First-principles data

CrB-type VB by RPA@r2SCAN (remark: doubtful: it includes the strain energy of another functional's geometry) => heat of formation -0.8 eV per atom; vs measured: formation enthalpy -138.49 kJ/mol (298 K)
X2-Y2SiO5 in C2/c by PBE+D3 => heat of formation -3.4 eV per atom; vs measured: formation enthalpy -2868 kJ/mol (high-temperature drop solution calorimetry)
LaPtBiO6 in P312 by r2SCAN+rVV10 => heat of formation -1.7 eV per atom
NaPtI4 in C2/m by r2SCAN+rVV10 => heat of formation -0.5 eV per atom
GePb2 in P3m1 by DFT (PBEsol) => heat of formation 0.3 eV per atom
Cr2Sn in Fmmm by r2SCAN meta-GGA => heat of formation 0.1 eV per atom
YHfNO2 in I212121 by LAK (remark: doubtful: it includes the strain energy of another functional's geometry) => heat of formation -3.1 eV per atom
SnSiO4 in P-1 by r2SCAN meta-GGA => heat of formation -2.4 eV per atom
Zr2Ni2Pd in P4/mbm by r2SCAN meta-GGA => heat of formation -0.6 eV per atom
MgZn2S3 in Cmc21 by r2SCAN meta-GGA => heat of formation -1.2 eV per atom
WMoCo in Fddd by r2SCAN meta-GGA => heat of formation 0.1 eV per atom
Ce2TaMoN6 in P21/c by r2SCAN meta-GGA => heat of formation -1.3 eV per atom
AgNi3O2F6 in P-3m1 by r2SCAN+U => heat of formation -1.6 eV per atom
InGaSb2Se2Te4 in Pm by BEEF-vdW => heat of formation -0.2 eV per atom
Ca2MnNi2 in C2/m by DFT (PBEsol) => heat of formation 0.0 eV per atom
GeIBr in P3m1 by r2SCAN+rVV10 => heat of formation -0.4 eV per atom
Zr5S4 in I4/m by MACE-MPA-0 (machine-learned potential) => heat of formation -1.3 eV per atom
Ag8Cu in C2/m by MS-B86bl (remark: doubtful: it includes the strain energy of another functional's geometry) => heat of formation 0.0 eV per atom
TlCu2InCl6 in R-3 by r2SCAN meta-GGA => heat of formation -1.0 eV per atom
VOF in Cmmm by r2SCAN+U => heat of formation -2.7 eV per atom
MgZrNi2 in Amm2 by DFT (PBEsol) => heat of formation -0.3 eV per atom
RuPd3Ni2Si3 in Amm2 by LAK (remark: doubtful: it includes the strain energy of another functional's geometry) => heat of formation -0.4 eV per atom
Ta0.25Mo0.75 in Im-3m, random solid solution by r2SCAN meta-GGA => heat of formation -0.1 eV per atom
bowieite (Rh2S3) by DFT (PBE) => heat of formation -0.5 eV per atom; vs measured: formation enthalpy -0.5447 eV/atom (298 K)
HfZr2Ag in P4/mmm by PET-OMat-S (machine-learned potential) => heat of formation -0.1 eV per atom
Be2Si2AsP3 in C2 by r2SCAN meta-GGA => heat of formation -0.4 eV per atom
LiFeSe2 in P42/mcm by r2SCAN+rVV10 => heat of formation -0.7 eV per atom
Pb2HgSe2Te in P-3m1 by rSCAN => heat of formation -0.4 eV per atom
RbY2TlSe4 in P-6m2 by DFT (PBEsol) => heat of formation -1.6 eV per atom
Ba2OSe in Pnma by r2SCAN+rVV10 => heat of formation -2.5 eV per atom
La2SeS3 in Pc by MACE-MPA-0 (machine-learned potential) => heat of formation -1.8 eV per atom
Cd4AsPAt2 in I-4 by HSE06 hybrid DFT => heat of formation -0.5 eV per atom